DFT results

## As2Ga3P in C222, Sn_Ga defect (next to 2 As and 2 P), 16.7% Sn doping
r²SCAN+D3(BJ) results
calculated largest Eg near the Fermi energy: 0.813 eV
calculated gap between the highest occupied and lowest unoccupied levels: 0.000 eV

## Mn2CoO6, Fe substituting for Mn in a sheet, 1 in 8
HSE06 results
remark: doubtful: the cell may not be fully relaxed
calculated largest Eg near the Fermi energy: 2.151 eV
calculated gap between the highest occupied and lowest unoccupied levels: 2.151 eV

## Mo3S5Te, sheet
HSEsol results
calculated largest Eg near the Fermi energy: 2.096 eV
calculated gap between the highest occupied and lowest unoccupied levels: 2.096 eV

## rubidium potassium mercury telluride (RbKHgTe) in F-43m
MGGAC results
calculated largest Eg near the Fermi energy: 2.524 eV
calculated gap between the highest occupied and lowest unoccupied levels: 2.524 eV

## K2ZnO2 in Ibam, neutral Kr interstitial, 30-atom cell
HSE06 results
calculated largest Eg near the Fermi energy: 3.780 eV
calculated gap between the highest occupied and lowest unoccupied levels: 3.780 eV

## As2BaO8Zr in P-3, Ge_As defect, substitution level 1/6
optB86b-vdW results
calculated largest Eg near the Fermi energy: 4.203 eV
calculated gap between the highest occupied and lowest unoccupied levels: 0.000 eV

## barium chromate (BaCrO4) in I41/a
DSH results
calculated largest Eg near the Fermi energy: 6.088 eV
calculated gap between the highest occupied and lowest unoccupied levels: 6.088 eV
lab value: BaCrO4 (Pnma): band gap = 2.63 eV (powder, UV-visible diffuse reflectance)

## scandium indium gallium nitride (Sc3InGaN5) in R3m, O_i (q = 0) defect, calculated in a cell of 40 atoms
r2SCAN results
calculated largest Eg near the Fermi energy: 1.054 eV
calculated gap between the highest occupied and lowest unoccupied levels: 1.054 eV

## cadmium zinc telluride (Cd3ZnTe4) in Pmc21
HSE06 results
calculated largest Eg near the Fermi energy: 1.655 eV
calculated gap between the highest occupied and lowest unoccupied levels: 1.655 eV

## B2PSb in R3m, Ge_P defect (site 2 of 2), substitution level 1/18
SOGGA results
calculated largest Eg near the Fermi energy: 0.273 eV
calculated gap between the highest occupied and lowest unoccupied levels: 0.000 eV

## mercuric oxide (HgO) in C2/c, Al_Hg defect, substitution level 1/18
HSE06+D3(BJ) results
calculated largest Eg near the Fermi energy: 1.937 eV
calculated gap between the highest occupied and lowest unoccupied levels: 0.000 eV
lab value: undoped HgO (montroydite, Pnma): band gap = 1.9 eV

## gittinsite (CaO7Si2Zr)
HSE06 results
calculated largest Eg near the Fermi energy: 6.622 eV
calculated gap between the highest occupied and lowest unoccupied levels: 6.622 eV